Calculated properties

Calculations on mercury polonide (space group P3121) with r2SCAN+rVV10 yield a formation energy from the elements of -0.05 eV atom⁻¹.

Calculations on Ba4Co2Sc2O11 (space group Cm) with r2SCAN+U yield a largest local moment of 2.93 μB, a magnetization of 0.00 T and an energy change from FM to the most stable non-FM ordering of -8 meV per magnetic atom.

Calculations on ThCr2Si2-type LuIr2Si2 (space group I4/mmm) with r²SCAN yield a smallest principal value of the plasma frequency tensor of 3.99 eV, a largest principal value of the plasma frequency tensor of 5.57 eV, an rms Fermi velocity of 6.04 10⁵ m/s, a ρλ of 16.5 10⁻¹⁶ Ω m², a ρ × λ (best axis) of 12.0 10⁻¹⁶ Ω m² and a ρ × λ (worst-case axis) of 20.4 10⁻¹⁶ Ω m².

With PBEsol, we obtain for cubic ruthenium diselenide (at 3 GPa) a K_0 of 176 GPa.

Calculations on Co1 Ga5 Sc1 (space group P4/mmm) with phonons alone in PBEsol, at 300 K yield an electron λ_mfp(300 K) of 11.6 nm.

Calculations on Cl5 H1 Rb2 V2 (space group Amm2) with r2SCAN+U+rVV10 yield a cell volume per atom of 23.9 Å3/atom.

With r2SCAN+rVV10, we obtain for As2 Mn2 Zn1 (space group P-4m2) a density ρ of 5.46 g cm⁻³, a signed distance to the hull of all other phases (positive above) of 44 meV per atom and a crystal binding energy relative to isolated atoms of 3.27 eV atom⁻¹.

Calculations on S4 Sc5 (space group P-3m1) with PBEsol yield a density ρ of 3.60 g cm⁻³ and a DOS(E_F) of 0.72 per eV per atom.

Calculations on barium manganese arsenide (space group I4/mmm) with r²SCAN yield a formation energy from the elements of -0.99 eV atom⁻¹.

Calculations on ordered Hf0.5Ti0.5Cl2 (space group Pmmn) (temperature: 300) with Boltzmann equation in r2SCAN+rVV10 yield a direction-averaged lattice contribution to the thermal conductivity at 300 K from Boltzmann transport theory at the r2SCAN level of 16.86 W m-1 K-1, a smallest eigenvalue of the κ_L tensor at 300 K (r2SCAN-BTE) of 1.33 W m-1 K-1, a lattice thermal conductivity anisotropy ratio κ_max/κ_min at 300 K (BTE, r2SCAN) of 22.16, a r2SCAN BTE mode-averaged phonon linewidth normalized by frequency at 300 K of 0.5 % and a relative coherence contribution to the lattice thermal conductivity at 300 K (BTE, r2SCAN) of 0.0 %.

Calculations on corundum-type In2O3 (space group R-3c) with LDA yield a static ε_r of 12.2.

Calculations on Bi2 Ca1 N2 Sr5 (space group I4/mmm) with PBEsol yield a K_0 of 49 GPa.

With r2SCAN+rVV10, we obtain for Mg3Cd3Se2S4 (space group P-4m2) a cell volume per atom of 24.8 Å3/atom.

With AM05, we obtain for Al1 Ru2 W1 (space group Fm-3m) a D(E) averaged from about 0.2 eV below to about 0.2 eV above E_F of 1.135 states/eV per atom and an avg. Fermi velocity v_F of 2.438 10⁵ m/s.

With r²SCAN, we obtain for Mo3NbN4 (space group P4/mmm) a cell volume per atom of 10.3 Å3/atom.

With PBE, we obtain for As1 Ba1 Ca1 H1 (space group P-6m2) a theoretical direct band gap of 1.29 eV.

Calculations on Al1 Au1 Ti1 (space group F-43m) with r²SCAN yield a cell volume per atom of 18.6 Å3/atom.

Calculations on M′-neodymium tantalate with r²SCAN (remark: without LO-TO splitting) yield a highest-frequency Γ mode without LO–TO splitting of 806 cm^-1.

Calculations on wurtzite zinc oxide (space group P63mc) (-1% biaxial strain in the (0001) plane) with GW (G0W0@PBE) yield a theoretical E_g (direct) of 1.788 eV. In experiments on unstrained ZnO (wurtzite, P63mc), the band gap is 3.37 eV.

With r2SCAN+rVV10, we obtain for Ag2 Mn1 Se4 Sn1 (space group Pmn21) a density ρ of 5.52 g cm⁻³, a signed distance to the hull of all other phases (positive above) of 22 meV per atom and a crystal binding energy relative to isolated atoms of 3.43 eV atom⁻¹.

With PW91+SOC, we obtain for ScInN2 (space group P-4m2) a cell volume per atom of 15.3 Å3/atom.

With r²SCAN, we obtain for Au1 Ir2 La3 (space group R-3c) a density ρ of 10.41 g cm⁻³, a signed distance to the hull of all other phases (positive above) of 16 meV per atom, a crystal binding energy relative to isolated atoms of 5.74 eV atom⁻¹ and a DOS(E_F) of 0.52 per eV per atom.

With r2SCAN+U fit to orders, mean field, we obtain for dibarium ferrite (space group Pmma) (transition: Néel) a Néel temperature in the mean-field approximation from a fit to the energies of magnetic configurations of 1061 K.

Calculations on K2 Ni1 Te1 (space group Cmcm) with r2SCAN+rVV10 yield a magnetic moment per atom of 0.00 μ_B/atom.

Calculations on MnWO4 (space group Cc) with r2SCAN+U yield a density ρ of 7.12 g cm⁻³. In experiments on MnWO4 (huebnerite, P2/c), the density is 7.1 g/cm³.

With r²SCAN, we obtain for EuIr2GeAs (space group P4/nmm) a cell volume per atom of 18.5 Å3/atom.

Calculations on NiAs-type AuSn (+2% biaxial strain in the (11-20) plane) with PBEsol yield a cell volume per atom of 22.8 Å3/atom. Experiment gives unstrained AuSn (P63/mmc) a volume of 22.35 Å³/atom (diffraction).

Calculations on NbCr2Al (space group P42/mmc) with PBEsol yield a density ρ of 6.81 g cm⁻³ and a DOS(E_F) of 0.62 per eV per atom.

Calculations on h-boron nitride with r2SCAN+D4 yield a static ε_r of 5.2. In experiments on it, the static permittivity is 4 (hexagonal, ceramic, at 1 MHz, hot-pressed).

With PET-OMat-S (machine-learned potential), we obtain for Hf1 Si1 Ti1 (space group R3m) a cell volume per atom of 19.3 Å3/atom.

Calculations on alpha-GeTe (space group R3m) with PBEsol yield a Hill-averaged shear modulus G_H of 33.24 GPa, an E_VRH of 79.79 GPa, an elastic stiffness c11 of 106.8 GPa, an elastic stiffness c12 of 18.30 GPa and an elastic stiffness c13 of 26.15 GPa. In the lab, it shows a shear modulus of 23.4 GPa (ultrasonic pulse-echo time of flight) and a Young's modulus of 58.5 GPa (rhombohedral, ceramic, 300 K, derived from ultrasonic sound velocities).

Calculations on AlB2-type titanium diboride with r²SCAN yield an electron-phonon resistivity at 300 K of 6.9 μΩ-cm. As measured, TiB2 (P6/mmm) has a resistivity of 6.6 μΩ cm (single crystal, 298 K, four-point ac impedance).